Within PBEsol, IrCu₂Al₃ (space group No. 123) is found to have a lowest optical phonon at the zone centre (negative if imaginary) of 101.0 cm⁻¹, a mean linear thermal expansion coefficient at 300 K of 13.41 10⁻⁶/K, a mean Grüneisen parameter at 300 K of 2.215, a heat capacity at constant pressure at 300 K of 141.24 J/(mol K) and an entropy at 298.15 K of 178.14 J/(mol K).
Within PET-OMAD-S (machine-learned potential), ZrScN₂ (space group No. 123) is found to have a mean linear thermal expansion coefficient at 300 K of 6.082 10⁻⁶/K, a mean Grüneisen parameter at 300 K of 1.505, a heat capacity at constant pressure at 300 K of 76.32 J/(mol K) and an entropy at 298.15 K of 63.76 J/(mol K).
manganese tungsten oxide (MnWO4) (space group No. 13) was studied in PBEsol, quasi-harmonic to first order, at constant pressure, with the electrons' part, if any, where its heat capacity at constant pressure at 300 K by PBEsol equals 115.2 J/(mol K). As measured, it has a heat capacity of 29.7 cal/(mol K) (298 K).
CsCaInTe3 (space group Cmcm) (element: Cs) was studied in a learned potential, harmonic, on a structure that the potential relaxed and DFT didn't, where its ratio of the lowest phonon gap's upper edge to its lower (1 if there is no gap) by a learned potential equals 1.18, its zero-point energy by a learned potential equals 18.8 meV per atom, its vibrational entropy at 298 K by a learned potential equals 286.2 J/(mol K) and its mean frequency of Cs's vibrations by a learned potential equals 50 cm⁻¹.
CaF2 (space group Fm-3m) (at 4 GPa) was studied in PBEsol, where its lowest optical phonon at the zone centre (negative if imaginary) equals 279.2 cm⁻¹, its mean linear thermal expansion coefficient at 300 K equals 14.79 10⁻⁶/K, its mean Grüneisen parameter at 300 K equals 1.656, its heat capacity at constant pressure at 300 K equals 65.94 J/(mol K) and its entropy at 298.15 K equals 64.92 J/(mol K). When CaF2 (Fm-3m) at ambient pressure is measured, the standard entropy is 68.5 J/(mol K) (298 K). When CaF2 (fluorite, Fm-3m) at ambient pressure is measured, the linear thermal expansion coefficient is 19 10⁻⁶/K (273 to 373 K), the Grüneisen parameter is 1.7 and the heat capacity is 67.03 J/(mol K) (298 K).
cubic indium monophosphide (InP) (space group No. 216) was studied in PBEsol, where its mean linear thermal expansion coefficient at 300 K equals 4.478 10⁻⁶/K, its mean Grüneisen parameter at 300 K equals 0.606, its heat capacity at constant pressure at 300 K equals 45.32 J/(mol K) and its entropy at 298.15 K equals 64.56 J/(mol K). As measured, InP (F-43m) has a linear thermal expansion coefficient of 4.6 10⁻⁶/K (300 K), a Grüneisen parameter of 0.6 (high-temperature value, thermal expansion), a heat capacity of 45.4 J/(mol K) (298.15 K, evaluated compilation) and a standard entropy of 59.8 J/(mol K) (298 K).
Within PBEsol, Ga₃Sb₂As (space group No. 119) is found to have a lowest optical phonon at the zone centre (negative if imaginary) of 51.49 cm⁻¹, a mean linear thermal expansion coefficient at 300 K of 6.605 10⁻⁶/K, a mean Grüneisen parameter at 300 K of 0.751, a heat capacity at constant pressure at 300 K of 142.62 J/(mol K) and an entropy at 298.15 K of 222.60 J/(mol K).
Li₅IrGe₂ (space group No. 115) was studied in PET-MAD, harmonic, at constant volume, on a structure that the potential relaxed and DFT didn't, where its harmonic heat capacity at 298 K by a learned potential equals 172.0 J/(mol K).